Computed values

Bi1 Ga1 Pt2 Zr2 (space group I-42d, tetragonal), -1% biaxial strain in the (110) plane by GGA-PBEsol -> volume 20.7 A^3/atom
As1 Cu1 Fr2 S4 (space group P-1, triclinic) by r2SCAN+rVV10 -> energy above the convex hull 16 meV per atom, density 5.13 g/cm3, spin-orbit-corrected formation energy per atom -0.793 eV/atom
LiInMo3O8 (space group P3m1), Re on Mo's site by r2SCAN with HSE06 band edges (remark: further charges may be stable) -> zero-phonon energy for hole capture at a centre of charge 0 1.51 eV, lattice reorganization energy λ (h⁺ capture, initial q = 0) 0.47 eV, average phonon energy for hole capture in charge state 0 70 meV, lower bound on the Huang–Rhys factor S for hole capture in charge state 0 6.8, emission peak energy for radiative hole capture in charge state 0 1.04 eV
Cr1 Cu1 O2 (space group P63/mmc, hexagonal) by HSE -> computed minimum direct band gap 3.48 eV; vs expt.: Cr1 Cu1 O2 (R-3m): smallest direct gap = 3.24 eV (powder, 295 K, diffuse reflectance)
Mo2 O5 Sr2 (space group I4/mmm, tetragonal) by r²SCAN -> volume 13.6 A^3/atom
W3Nb (space group Cmcm) by GGA-PBEsol -> volume 16.1 A^3/atom
Fe4O3F5 (space group Imm2) by r2SCAN+U -> conduction-band density-of-states effective mass 18 m0, conduction band effective density of states Nc at 300 K 1.9e+21 per cm³, separation between the lowest conduction band and the next one of the same spin 0.18 eV, energy of the opposite-spin conduction band minimum above the CBM 0.12 eV, mh 12 m0, valence band DOS mass 13 m0
Br8 Rb2 Sn3 (space group C2/m, monoclinic) by r2SCAN+rVV10 -> average electron effective mass 0.61 m0
Li2MoO3(TeO3) (space group P21/c) by HSEsol -> formation enthalpy -1.84 eV/atom
Bi1 Nb1 O4 (space group Cc, monoclinic) by r2SCANh -> volume 13.8 A^3/atom; vs expt.: Bi1 Nb1 O4 (P-1): volume = 13.55 Å³/atom (diffraction)
Ni1 Ta3 (space group P4/mmm, tetragonal) by r²SCAN -> isotropically averaged Drude plasma energy 4.907 eV, free-carrier plasma energy in the ab plane 5.266 eV, bare c-axis plasma frequency ωp,c 4.098 eV, ρ0λ averaged over transport directions 9.138 10⁻¹⁶ Ω m², ρ0λ within the basal plane 7.680 10⁻¹⁶ Ω m², ρλ along the c-axis 14.73 10⁻¹⁶ Ω m²
Ga1 In4 P5 (space group I-4, tetragonal), on the lattice of In4GaAs5 by r2SCAN0 -> computed electronic band gap 1.75 eV; vs expt.: unstrained Ga0.2In0.8P (alloy, F-43m): band gap = 1.54 eV (single crystal, 300 K, direct, absorption)
Pb4Y3BiO14 (space group R-3m) by r²SCAN -> energy above the convex hull 4 meV per atom, cohesive energy (E_coh) 5.00 eV/atom, density 8.24 g/cm3, spin-orbit-corrected formation energy per atom -1.950 eV/atom
NaCdAsO4 (space group Pnma) by r²SCAN -> occupation n_2p per O atom 5.1, VBM-referenced center of mass of the occupied O 2p partial DOS -2.16 eV
Cd3 Cl3 P1 (space group Pm, monoclinic) by DD-PBE0 -> computed electronic band gap 2.88 eV; vs expt.: Cd3 Cl3 P1 (phase not stated): optical gap = 2.7 eV (UV-visible absorption)
film of W2C (101) on Ge (111) by r2SCAN+rVV10 -> shortest film–substrate distance 2.50 Å, interfacial dipole -0.371 eV
Cs1 Nd1 O6 Se2 (space group C2/c, monoclinic) by r²SCAN -> conduction-band effective mass 16° off the bc-plane normal 0.94 m0, effective mass of electrons at an angle of 16° to the crystallographic c axis 4.0 m0, electron effective mass along [010] 5.5 m0
B1 Ba3 O3 P1 (space group P63/mmc, hexagonal), point defect N(O), in the growth that favours it most by r2SCAN with HSE06 band edges (remark: further charges may be stable) -> charge-state 0 formation energy (EF at the VB maximum) 1.42 eV, charge-state -1 formation energy (EF at the VB maximum) 2.03 eV
Mn1 Rb1 Sc1 Se3 (space group Cmcm, orthorhombic) by r2SCAN+rVV10 -> splitting between the top valence band and the next same-spin band 0.00 eV
Mg1 Ni2 O3 (space group Immm, orthorhombic) by r²SCAN -> formation enthalpy -1.78 eV/atom
La6SnSb (space group P4/mmm) by r²SCAN -> DOS at EF 1.28 per eV per atom
La1 Sc2 Y1 (space group Fm-3m, cubic) by r²SCAN -> volume 29.9 A^3/atom
SeF (space group P1) by r2SCAN+rVV10 -> occupation n_4p per Se atom 3.2, VBM-referenced center of mass of the occupied Se 4p partial DOS -3.30 eV, occupation n_2p per F atom 5.4, VBM-referenced center of mass of the occupied F 2p partial DOS -4.06 eV
O16 Sr2 Zr7 (space group R-3, rhombohedral), negative charge carriers (e⁻) by HSE06 + SOC -> thermopower at 300 K for a doping level of 1e+18 cm⁻³ -736 μV K⁻¹, thermopower at 300 K for a doping level of 1e+19 cm⁻³ -538 μV K⁻¹, thermopower at 300 K for a doping level of 1e+20 cm⁻³ -340 μV K⁻¹, thermopower at 300 K for a doping level of 1e+21 cm⁻³ -144 μV K⁻¹
Mg1 N2 W1 (space group P63mc, hexagonal) by HSE -> lowest zone-center optical phonon frequency (negative if imaginary) -67.76 cm⁻¹
O4 Sc1 W1 (space group Cmmm, orthorhombic), at 300 K by r2SCAN+U -> median group velocity vg of the heat carriers in the most thermally resistive direction 2.6 km/s, median relaxation time of heat-carrying phonons along the lowest-κ direction 14 ps
C2 Nb1 P2 Ti3 (space group P3m1, trigonal) by r²SCAN -> first-neighbor distance r(Ti–C) 2.17 Å, first-neighbor distance r(Nb–C) 2.23 Å, first-neighbor distance r(Ti–P) 2.50 Å
Ca3VN3 (space group Cmcm), electrons by HSE06 + SOC -> thermopower at 300 K for a doping level of 1e+18 cm⁻³ -654 μV K⁻¹, thermopower at 300 K for a doping level of 1e+19 cm⁻³ -456 μV K⁻¹, thermopower at 300 K for a doping level of 1e+20 cm⁻³ -262 μV K⁻¹, thermopower at 300 K for a doping level of 1e+21 cm⁻³ -105 μV K⁻¹
Co3 Fe2 Ir4 (space group C2/m, monoclinic) by r²SCAN -> computed electronic band gap 0.00 eV
Ca1 Cl6 Cr1 K1 (space group P-31c, trigonal) by HSE -> computed electronic band gap 4.30 eV
Al1 Ga1 Sb2 (space group R3m, rhombohedral) by an optimally tuned hybrid with spin-orbit coupling -> computed electronic band gap 0.81 eV
CrMn3 (space group P-4m2) by r²SCAN -> occupation n_3d per Cr atom 5.1, mean energy of the filled chromium 3d states measured from the Fermi level -2.30 eV, occupation n_3d per Mn atom 5.6, mean energy of the filled manganese 3d states measured from the Fermi level -2.99 eV